DFT results

crystal & symmetry & case & functional & result & observed \\
\hline
Ni2Cu3Al3(10-10) & P-62m, no. 189 & 16.8 Å thick film & PBEsol & γ_surf 2.1 J m-2 & - \\
Sr2ZnSbS5 & Cmc21, no. 36 & - & r2SCAN & DOS at EF 0.36 per eV per atom & - \\
TlYbS2 & R-3m & - & r2SCAN & avg. on-site spring constant k of Tl 25 N/m; avg. on-site spring constant k of Yb 123 N/m; avg. on-site spring constant k of S 80 N/m & - \\
Ba2CuAsP & Cmc21, no. 36 & - & r2SCAN+rVV10 & As NQCC (absolute value) 93.5 MHz; highest As NQR frequency 49.7 MHz; electric field gradient Vzz at P 3.16 ×10²¹ V/m²; P-site field-gradient asymmetry parameter 0.90 & - \\
In6PAs2Sb3 & P3m1, no. 156 & - & PET-MAD-S 1.6 (machine-learned potential) & V/N 31 Å³/atom & - \\
Gd2S3-type yttria(102) & Pnma, no. 62 & top layer Y, then O, O, Y and 2 O, from the bulk band edges & r2SCAN & surface EA 1.5 eV & Y2O3 (Ia-3): surface electron affinity = 1.84 eV \\
La2Rh3Cu & R-3m, no. 166 & - & r2SCAN & reflectance (λ = 450 nm) 51 %; reflectance (λ = 550 nm) 54 %; reflectance (λ = 633 nm) 61 %; reflectance (λ = 650 nm) 61 % & - \\
Mn3CuAl4 & P4/mmm, no. 123 & - & r2SCAN & mean atoms-in-molecules (AIM) basin volume for Mn 15.7 Å3; mean atoms-in-molecules (AIM) basin volume for Cu 17.5 Å3; mean atoms-in-molecules (AIM) basin volume for Al 11.1 Å3 & - \\
TlTa(PO4)2 & C2/m, no. 12 & - & r2SCAN & electric field gradient Vzz at Tl -5.00 ×10²¹ V/m²; Tl-site field-gradient asymmetry parameter 0.85; electric field gradient Vzz at Ta -6.94 ×10²¹ V/m²; Ta-site field-gradient asymmetry parameter 0.78; Ta NQCC (absolute value) 532 MHz; highest Ta NQR frequency 107 MHz & - \\
Na2CaPuSe4 & P2/m, no. 10 & - & r2SCAN+rVV10 & electron effective mass along the b axis 22 m_e; electron effective mass along a direction 16° from [100] 29 m_e & - \\
CaAl2O4 & P21/m & - & a hybrid's calculation of manganese's light (HSE06 ΔSCF on r2SCAN+U's structure, scaled to measurement) & Eem(Mn²⁺) 1.82 eV & - \\
HgZrSe2 & R-3m, no. 166 & - & r2SCAN with spin–orbit coupling & r2SCAN+SOC band gap 0.33 eV & - \\